At the r2SCAN level, La2ScP3 in No. 164 shows a plasma frequency of 1.02 eV, a rms Fermi velocity of 3.98 ×10⁵ m/s, a resistivity times mean free path of 197 ×10⁻¹⁶ Ω m², a lowest plasma frequency of 1.00 eV, a highest plasma frequency of 1.06 eV and a resistivity times mean free path along best axis of 187 ×10⁻¹⁶ Ω m².

According to PBEsol, ScPt2Sn in No. 194 (remark: without LO-TO splitting) has a top optical phonon of 222 cm⁻¹.

According to r2SCAN, TiRuTe in No. 216 has a largest Pockels coefficient of 1.15 pm/V, a largest n3r of 81.8 pm/V, a largest n3r over the permittivity along the field of 2.79 pm/V and a refractive index of 4.147.

According to r2SCAN, LiSbF4 in P213 has a mean Bader basin volume (Li) of 2.9 Å³, a mean Bader basin volume (Sb) of 17.5 Å³ and a mean Bader basin volume (F) of 14.9 Å³.

According to r²SCAN+U, Li2TiV3O8 in No. 166 has a site moments (Ti) of 0.08 μB and a site moments (V) of 1.31 μB.

At the r2SCAN level, Li10N3At in No. 187 shows an energy above hull of 0.0 meV/atom, a density of 2.81 g/cm³ and a formation energy with spin-orbit coupling of -0.549 eV/atom.

At the r²SCAN+rVV10 with HSE06 band edges level, Pm-3m VRh3(110) on P-4m2 InGaSb2(100) [zincblende (110)] (remark: this method failed a lab check: a barrier's change between two metals on one substrate) shows an electron barrier of -0.02 eV and a hole barrier of 0.13 eV.

At the HSE06 with spin–orbit coupling level, the junction between Hg0.125Mg0.875Se0.625Te0.375 and Hg0.4375Cd0.5625Se0.75Te0.25, (001) orientation, at the in-plane lattice constant of CdSe shows an electron barrier from the first layer into the second of -1.230 eV, a hole barrier from the first layer into the second of -0.570 eV, a calculated first layer's gap of 2.209 eV and a calculated second layer's gap of 0.409 eV.

At the r2SCAN level, the 189Os Mössbauer spectrum of EuOsRhB2 in No. 22 shows an isomer shift against a source of ¹⁸⁹Ir (Os) of -1.13 mm/s.

At the r²SCAN+U level, Ca2Fe22O33 in No. 1 shows a mean Bader basin volume (Ca) of 12.2 Å³, a mean Bader basin volume (Fe) of 8.5 Å³ and a mean Bader basin volume (O) of 12.8 Å³.

At the r²SCAN with spin–orbit coupling level, MnFeNi4 in No. 12 shows a spin magnetisation of 1.56 T.

According to HSE06+D3, sphalerite-type CdTe has a volume of 33.5 Å³ per atom. Measurements on it find a volume of 34.01 Å³/atom (diffraction).